Computed values

compound, space group, case, functional, remark, result, measured
Zr2Mn3Ir, "R-3m, rhombohedral", -, r2SCAN, -, Zr 4d partial density of states at the Fermi level per eV per Zr atom 0.96; Mn 3d partial density of states at the Fermi level per eV per Mn atom 0.56; Ir 5d partial density of states at the Fermi level per eV per Ir atom 0.26, -
AlB2-type MnB2, "P6/mmm, hexagonal", -, AM05, -, E_f -0.36 eV atom⁻¹, formation enthalpy = -94.14 kJ/mol (298 K)
ordered Sc0.5In0.5N, "Pmmm, orthorhombic", -, PBEsol, doubtful, "average ε_∞ 9.732; n_avg (long-wavelength limit, mean over directions) 3.120", -
Mg2In3Bi, P-1, -, r2SCAN, -, In 5s partial density of states at the Fermi level per eV per In atom 0.10; In 5p partial density of states at the Fermi level per eV per In atom 0.38; Bi 6s partial density of states at the Fermi level per eV per Bi atom 0.021; Bi 6p partial density of states at the Fermi level per eV per Bi atom 0.36, -
defect chalcopyrite CdAl2Te4, I-4, at 600 K, r2SCAN+rVV10, -, "a-axis lattice thermal conductivity 1.7 W/mK; κ_L,b 1.7 W/mK; κ_L,c 1.8 W/mK", -
MoPt2-type WPt2, -, uniaxial strain ε = -0.75% along [100], r2SCAN, -, wavenumber of the lowest-lying optical phonon at the Brillouin zone centre (negative if imaginary) 109.6 cm^-1, -
MgSiS3, "R-3, rhombohedral", -, PET-OMat-S+D3(BJ) (machine-learned potential), -, wavenumber of the lowest-lying optical phonon at the Brillouin zone centre (negative if imaginary) 153.2 cm^-1, -
MgCd3Zn2Se6, "P3m1, trigonal", "ε_biax = +2.4% in the (11-20) plane, all other strains zero", r2SCAN, -, wavenumber of the lowest-lying optical phonon at the Brillouin zone centre (negative if imaginary) 24.72 cm^-1, -
Sc5Ge2Se2, "Cmce, orthorhombic", -, r2SCAN, -, elastic stiffness C44 48.7 GPa; elastic stiffness C55 46.5 GPa; elastic stiffness C66 28.9 GPa, -
Y3AlC (110) surface, "Pm-3m, cubic", "top layer half a plane of Y, then YAlC", r2SCAN, -, vacuum work function 2.30 eV, -
CuS, "P63mc, hexagonal", (0001) in-plane biaxial strain of -1.2%, PBEsol, -, wavenumber of the lowest-lying optical phonon at the Brillouin zone centre (negative if imaginary) 26.25 cm^-1, -
AuAg, "Pmmn, orthorhombic", -, AM05, -, density of states within about 0.2 eV of the Fermi energy 0.254 states/eV per atom; average electron speed at the Fermi level 11.35 10⁵ m/s, -
CPONCl2, "P21/c, monoclinic", -, r2SCAN+rVV10, -, energy separation between the two highest valence bands 0.04 eV, -
Cs4CaSn3Br12, "Im-3m, cubic", -, r2SCAN+rVV10, -, m_e* 0.29 m₀, -
SrAuAs, "P63/mmc, hexagonal", -, PBEsol, -, V/N 24.2 Å³ per atom, -
LaRu2GeP, "I4mm, tetragonal", (001) in-plane biaxial strain of +2%, PBEsol, -, wavenumber of the lowest-lying optical phonon at the Brillouin zone centre (negative if imaginary) 109.6 cm^-1, -
Zr5Pt2.25Sb0.75, "P63/mcm, hexagonal", chemically disordered alloy, r2SCAN, -, mixing energy 16.2 meV atom⁻¹; symmetric Margules parameter W 0.231 eV per shared site; total spin moment per atom 0.00 μB/atom; calculated density 9.93 g/cm³; relative volume deviation from Vegard's law 0.3 %, -
GaAl6BN8, P-4m2, -, PBEsol, -, "n_avg (long-wavelength limit, mean over directions) 2.216; double refraction (n_e − n_o) -0.001", -
BaPdNiAl, "R3m, rhombohedral", -, PBEsol, -, C13 31.46 GPa; C33 88.53 GPa; C44 14.60 GPa; orientationally averaged unscreened plasma frequency 4.326 eV; intraband plasma frequency ω_p (E ∥ ab) 4.984 eV; mean ρ_0 × λ over crystal directions 13.95 10⁻¹⁶ Ω m², -
Ba4Cu2OSe2F4, "P-4m2, tetragonal", -, r2SCAN, -, calculated density 5.55 g/cm³; formation energy with respect to competing phases 83 meV atom⁻¹; energy of cohesion 4.83 eV atom⁻¹, -
CsNpBS4, "P21/m, monoclinic", -, r2SCAN, -, size of the spin moment per neptunium atom with spin-orbit interaction included 2.77 μ_B; total spin mag. moment incl. SO coupling 2.87 μB per formula unit, -
AgCoO2, "P63/mmc, hexagonal", H interstitial (H_i), HSE06, -, ε(0/+) − E_v 1.63 eV; E_c − ε(0/+) 1.12 eV, -
Cs2RbSb2Cl9, "P-3m1, trigonal", -, r2SCAN+rVV10, -, avg. Bader charge (Cs) 0.88 e; avg. Bader charge (Rb) 0.90 e; avg. Bader charge (Sb) 1.67 e; avg. Bader charge (Cl) -0.67 e, -
BaSrTeSe, "R3m, rhombohedral", -, r2SCAN+rVV10, -, shear modulus μ 23.2 GPa; elastic modulus (E) 58.0 GPa; Poisson's ratio (μ) 0.25; calculated density 4.91 g/cm³; hydrostatic bulk modulus 38.4 GPa; universal anisotropy index A^U 1.0, -
LiLa2CuO2Se2, "P-4m2, tetragonal", -, PBEsol+D3(BJ), -, V/N 17.3 Å³ per atom, -
3R-WS2, -, (0001) in-plane biaxial strain of +3%, PET-OMat-S+D3(BJ) (machine-learned potential), -, V/N 18.4 Å³ per atom, unstrained WS2 (R3m): volume = 17.74 Å³/atom (diffraction)
Zr2Fe3Co, "P63/mmc, hexagonal", -, r2SCAN, -, ρλ product along the least favorable axis 18.7 ×10⁻¹⁶ Ω m²; spin polarisation of the current 28 %, -
Pm-3m NbIr3(111)/P63mc AlN(11-20) junction, -, -, r2SCAN+rVV10, this method failed a lab check: work of separation, ideal work of separation (W_sep) 2.89 J/m2, -
amorphous Sm0.8Nb0.2O1.7 on GaN, -, -, r2SCAN, a learned potential made the glass, ρ (insulator) 6.681 g/cm³; electronic dielectric constant of the gate insulator 4.161, -
MgVNi14, "P4/mmm, tetragonal", -, r2SCAN, -, ρλ product along the least favorable axis 15.9 ×10⁻¹⁶ Ω m²; spin polarisation of the current 36 %, -
Y4SnTeSe2, "P2/m, monoclinic", -, r2SCAN+rVV10, -, E_f -1.67 eV atom⁻¹, -
LaMgGa, "P-62m, hexagonal", -, HSE06 with spin–orbit coupling, -, thermoelectric power of the undoped crystal parallel to the a axis at 300 K 10 μV/K; thermoelectric power of the undoped crystal parallel to the a axis at 600 K 18 μV/K; thermoelectric power of the undoped crystal parallel to the a axis at 900 K 7 μV/K; intrinsic c-axis thermopower at 300 K -31 μV/K; intrinsic c-axis thermopower at 600 K -27 μV/K; intrinsic c-axis thermopower at 900 K -8 μV/K, -